PtWTaTi (P4mm) by MACE-MPA-0 (machine-learned potential) => formation energy -0.4 eV/atom
GaNa6P3 (P-1) by DFT (r2SCAN) => formation energy -0.5 eV/atom
La2Sn2O7 (lanthanum stannate) (Fd-3m) by DFT (r2SCAN) => formation energy -2.8 eV/atom [lab value: formation enthalpy -3091 kJ/mol (drop solution calorimetry with the oxides' enthalpies)]
IrPt3Ge4 (C2/m) by DFT (r2SCAN) => formation energy -0.3 eV/atom
NiTe (nickel monotelluride), 2D form by SevenNet-0 (machine-learned potential) (remark: doubtful: it includes the strain energy of another functional's geometry) => formation energy -0.2 eV/atom
Sn2Na5 (R-3m) by optB86b-vdW => formation energy -0.2 eV/atom
α-spodumene (AlLiSi2O6) by B3LYP => formation energy -3.0 eV/atom [lab value: formation enthalpy -730.1 kcal/mol, or -3.166 eV/atom (α spodumene, 298 K)]
Cs2N2S (C2/c) by r2SCAN+rVV10 => formation energy -0.8 eV/atom